Simulation summary

Calculations on Ti6Sn2N (space group Fm-3m) with r2SCAN (remark: metallic, and in good metals electrons carry most of the heat) yield a bulk over shear modulus of 3.55, a longitudinal sound speed of 5.53 km/s, a transverse sound speed of 2.50 km/s, a mean sound speed of 2.82 km/s, a Debye temperature of 333 K and a minimum lattice thermal conductivity of 0.92 W/(m K). With r2SCAN, we obtain for Mg8CuZn4 (space group I4/m) (remark: metallic, and in good metals electrons carry most of the heat) a bulk over shear modulus of 2.38, a longitudinal sound speed of 4.66 km/s, a transverse sound speed of 2.42 km/s, a mean sound speed of 2.71 km/s, a Debye temperature of 304 K and a minimum lattice thermal conductivity of 0.75 W/(m K). Calculations on La4CSe2S (space group P2/m) with r2SCAN+rVV10 (remark: metallic, and in good metals electrons carry most of the heat) yield a bulk over shear modulus of 1.80, a longitudinal sound speed of 4.85 km/s, a transverse sound speed of 2.74 km/s, a mean sound speed of 3.04 km/s, a Debye temperature of 307 K and a minimum lattice thermal conductivity of 0.66 W/(m K). Calculations on Gd7Ti8O26 (space group P1) with r2SCAN+U yield a bulk over shear modulus of 1.88, a longitudinal sound speed of 6.06 km/s, a transverse sound speed of 3.38 km/s, a mean sound speed of 3.77 km/s, a Debye temperature of 476 K and a minimum lattice thermal conductivity of 1.3 W/(m K). Calculations on Y2RuZn6 (space group P-3m1) with r2SCAN (remark: metallic, and in good metals electrons carry most of the heat) yield a bulk over shear modulus of 4.17, a longitudinal sound speed of 4.20 km/s, a transverse sound speed of 1.79 km/s, a mean sound speed of 2.02 km/s, a Debye temperature of 233 K and a minimum lattice thermal conductivity of 0.65 W/(m K). Calculations on C2H10N2O12S4Zn3 (space group C2/c) with r2SCAN+rVV10 yield a bulk over shear modulus of 2.08, a longitudinal sound speed of 4.03 km/s, a transverse sound speed of 2.18 km/s, a mean sound speed of 2.43 km/s, a Debye temperature of 331 K and a minimum lattice thermal conductivity of 0.98 W/(m K). In experiments on InBi (P4/nmm), the Debye temperature is 139.8 K (calorimetric, low-temperature specific heat). Calculations on wurtzite InBi with r2SCAN+rVV10 (remark: metallic, and in good metals electrons carry most of the heat) yield a bulk over shear modulus of 2.38, a longitudinal sound speed of 2.90 km/s, a transverse sound speed of 1.51 km/s, a mean sound speed of 1.68 km/s, a Debye temperature of 149 K and a minimum lattice thermal conductivity of 0.29 W/(m K). Calculations on Sc6As2P3Te (space group C2/m) with r2SCAN (remark: metallic, and in good metals electrons carry most of the heat) yield a bulk over shear modulus of 1.45, a longitudinal sound speed of 6.40 km/s, a transverse sound speed of 3.84 km/s, a mean sound speed of 4.24 km/s, a Debye temperature of 463 K and a minimum lattice thermal conductivity of 1.0 W/(m K). Calculations on Ca6Pt2Au (space group Immm) with r2SCAN (remark: metallic, and in good metals electrons carry most of the heat) yield a bulk over shear modulus of 2.71, a longitudinal sound speed of 3.51 km/s, a transverse sound speed of 1.75 km/s, a mean sound speed of 1.96 km/s, a Debye temperature of 190 K and a minimum lattice thermal conductivity of 0.41 W/(m K). Calculations on YPd9Sn2 (space group P4/mmm) with r2SCAN (remark: metallic, and in good metals electrons carry most of the heat) yield a bulk over shear modulus of 2.58, a longitudinal sound speed of 4.67 km/s, a transverse sound speed of 2.36 km/s, a mean sound speed of 2.65 km/s, a Debye temperature of 310 K and a minimum lattice thermal conductivity of 0.81 W/(m K). With r2SCAN, we obtain for Tl2Te3O7 (space group P-1) a bulk over shear modulus of 1.61, a longitudinal sound speed of 2.53 km/s, a transverse sound speed of 1.47 km/s, a mean sound speed of 1.63 km/s, a Debye temperature of 184 K and a minimum lattice thermal conductivity of 0.44 W/(m K). Calculations on Li15Au4 (space group I-43d) with r2SCAN (remark: metallic, and in good metals electrons carry most of the heat) yield a bulk over shear modulus of 2.22, a longitudinal sound speed of 3.16 km/s, a transverse sound speed of 1.67 km/s, a mean sound speed of 1.87 km/s, a Debye temperature of 219 K and a minimum lattice thermal conductivity of 0.56 W/(m K). With r2SCAN, we obtain for Hf4GeSi (space group P4/mcc) (remark: metallic, and in good metals electrons carry most of the heat) a bulk over shear modulus of 1.38, a longitudinal sound speed of 4.87 km/s, a transverse sound speed of 2.96 km/s, a mean sound speed of 3.27 km/s, a Debye temperature of 365 K and a minimum lattice thermal conductivity of 0.85 W/(m K). With r2SCAN, we obtain for K2TiSi3O9 (space group P63/m) a bulk over shear modulus of 1.65, a longitudinal sound speed of 6.96 km/s, a transverse sound speed of 4.03 km/s, a mean sound speed of 4.47 km/s, a Debye temperature of 563 K and a minimum lattice thermal conductivity of 1.5 W/(m K). With r2SCAN+rVV10, we obtain for BiAsO3 (space group P21/m) a bulk over shear modulus of 1.70, a longitudinal sound speed of 3.01 km/s, a transverse sound speed of 1.73 km/s, a mean sound speed of 1.92 km/s, a Debye temperature of 226 K and a minimum lattice thermal conductivity of 0.56 W/(m K). With r2SCAN, we obtain for La2Rh5C3 (space group P4/mbm) (remark: metallic, and in good metals electrons carry most of the heat) a bulk over shear modulus of 2.79, a longitudinal sound speed of 5.36 km/s, a transverse sound speed of 2.64 km/s, a mean sound speed of 2.96 km/s, a Debye temperature of 351 K and a minimum lattice thermal conductivity of 0.94 W/(m K). With r2SCAN, we obtain for Mg2Au3Al2 (space group C2/m) (remark: metallic, and in good metals electrons carry most of the heat) a bulk over shear modulus of 3.88, a longitudinal sound speed of 3.67 km/s, a transverse sound speed of 1.61 km/s, a mean sound speed of 1.82 km/s, a Debye temperature of 206 K and a minimum lattice thermal conductivity of 0.56 W/(m K). With r2SCAN, we obtain for Ba(O2)3 (space group C2/c) a bulk over shear modulus of 2.70, a longitudinal sound speed of 3.31 km/s, a transverse sound speed of 1.65 km/s, a mean sound speed of 1.85 km/s, a Debye temperature of 218 K and a minimum lattice thermal conductivity of 0.57 W/(m K). With r2SCAN, we obtain for SrSb2B4O12 (space group C2/c) a bulk over shear modulus of 2.33, a longitudinal sound speed of 5.57 km/s, a transverse sound speed of 2.91 km/s, a mean sound speed of 3.25 km/s, a Debye temperature of 428 K and a minimum lattice thermal conductivity of 1.2 W/(m K). Calculations on Ca2AgIn3 (space group Pmm2) with r2SCAN (remark: metallic, and in good metals electrons carry most of the heat) yield a bulk over shear modulus of 1.50, a longitudinal sound speed of 3.87 km/s, a transverse sound speed of 2.30 km/s, a mean sound speed of 2.55 km/s, a Debye temperature of 257 K and a minimum lattice thermal conductivity of 0.54 W/(m K). Calculations on La2AgGa7 (space group P4mm) with r2SCAN (remark: metallic, and in good metals electrons carry most of the heat) yield a bulk over shear modulus of 2.51, a longitudinal sound speed of 4.05 km/s, a transverse sound speed of 2.07 km/s, a mean sound speed of 2.31 km/s, a Debye temperature of 252 K and a minimum lattice thermal conductivity of 0.61 W/(m K). Calculations on SmCoC2 (space group Cc) with r2SCAN (remark: metallic, and in good metals electrons carry most of the heat) yield a bulk over shear modulus of 1.89, a longitudinal sound speed of 6.24 km/s, a transverse sound speed of 3.47 km/s, a mean sound speed of 3.87 km/s, a Debye temperature of 496 K and a minimum lattice thermal conductivity of 1.4 W/(m K). Calculations on C14H22O8P2S2 (space group P-1) with r2SCAN+rVV10 yield a bulk over shear modulus of 2.38, a longitudinal sound speed of 3.63 km/s, a transverse sound speed of 1.88 km/s, a mean sound speed of 2.11 km/s, a Debye temperature of 296 K and a minimum lattice thermal conductivity of 0.92 W/(m K). Calculations on Ir5Ge7 (space group I4mm) with r2SCAN (remark: metallic, and in good metals electrons carry most of the heat) yield a bulk over shear modulus of 2.80, a longitudinal sound speed of 4.74 km/s, a transverse sound speed of 2.33 km/s, a mean sound speed of 2.61 km/s, a Debye temperature of 306 K and a minimum lattice thermal conductivity of 0.81 W/(m K).